Simulation summary

Hf3NbAl2C2 (space group #156) | DFT (PBEsol) | volume per atom: 15.7 Å³/atom
TaV3Ga4 (space group #8) | hybrid DFT (HSE06) | volume per atom: 14.5 Å³/atom
K2ZrI2Cl4 (space group I4/mmm) | r2SCAN+rVV10 | volume per atom: 32.3 Å³/atom
MgPd2Si (space group #63) | DFT (r2SCAN) | volume per atom: 15.3 Å³/atom
NiBBi (space group P-1) | r2SCAN+rVV10 | volume per atom: 17.4 Å³/atom
RuCo2CuAl4 (space group #139), (001) plane strained biaxially by -0.75% | PET-OMat-S (machine-learned potential) | volume per atom: 12.4 Å³/atom
AlHf3N5 (space group #12) | DFT (r2SCAN) | volume per atom: 12.4 Å³/atom
Ti10NiSb5 (space group #97) | DFT (r2SCAN) | volume per atom: 17.8 Å³/atom
Sr2WO5 (space group #12) | hybrid DFT (HSE06) | volume per atom: 13.6 Å³/atom
LaAmCl4 (space group #15) | r2SCAN+rVV10 | volume per atom: 26.8 Å³/atom
barite-type lead chromate | DFT (r2SCAN) | volume per atom: 14.7 Å³/atom; vs measured: volume = 14.40 Å³/atom (diffraction)
TbCuAs2 (space group P4/nmm) | DFT (r2SCAN) | volume per atom: 18.7 Å³/atom; vs measured: volume = 18.83 Å³/atom (293 K, diffraction)
Ba3Ag9Zn2 (space group #71) | DFT (r2SCAN) | volume per atom: 24.6 Å³/atom
Ba2UCu2As4 (space group #12) | r2SCAN+rVV10 | volume per atom: 24.7 Å³/atom
MgIrRhAl (space group #216) | MS2 | volume per atom: 13.9 Å³/atom
Y3As2Bi (space group #164), (0001) plane strained biaxially by -0.8% | PET-OMat-S (machine-learned potential) | volume per atom: 26.7 Å³/atom
Zr3S2Te2Se2 (space group #1), P1 ordering, 60% unlike pairs | rev-vdW-DF2 | volume per atom: 26.5 Å³/atom
Y2Pd12Sn7 (space group P-3) | DFT (r2SCAN) | volume per atom: 19.1 Å³/atom
IrNi6Cu (space group #123) | DFT (PBEsol) | volume per atom: 11.0 Å³/atom
C11H9ClN2O2 (space group #2) | r2SCAN+rVV10 | volume per atom: 10.1 Å³/atom
CsYCdSe3 (space group Cmcm) | SCAN | volume per atom: 31.8 Å³/atom; vs measured: volume = 30.91 Å³/atom (153 K, diffraction)
Ir5Ni (space group #123) | HISS | volume per atom: 13.3 Å³/atom
SrFeOSe (space group #62) | DFT (r2SCAN) | volume per atom: 20.9 Å³/atom
ScIn2AlN4 (space group #65), -2% [001] uniaxial strain | DFT (PBEsol) | volume per atom: 11.1 Å³/atom
Au4AlSn5 (space group C2/m) | DFT (r2SCAN) | volume per atom: 24.1 Å³/atom
TiTaW2 (space group #216) | DFT (r2SCAN) | volume per atom: 16.4 Å³/atom
oxygen (space group #12), P = 4.5 GPa | rev-vdW-DF2 | volume per atom: 9.9 Å³/atom
calcium bromide (space group #62) | vdW-DF3-opt1 | volume per atom: 31.6 Å³/atom; vs measured: CaBr2 (Pnnm): volume = 32.74 Å³/atom (diffraction)
Ba2Sb2O7 (space group Imma) | r2SCAN+rVV10 | volume per atom: 14.7 Å³/atom
(NH4)2NbCl6 (space group #225) | r2SCAN+rVV10 | volume per atom: 14.1 Å³/atom
LiTlOsBr6 (space group #163) | r2SCAN+rVV10 | volume per atom: 29.9 Å³/atom
Sc2AsTe (space group #194) | DFT (r2SCAN) | volume per atom: 22.8 Å³/atom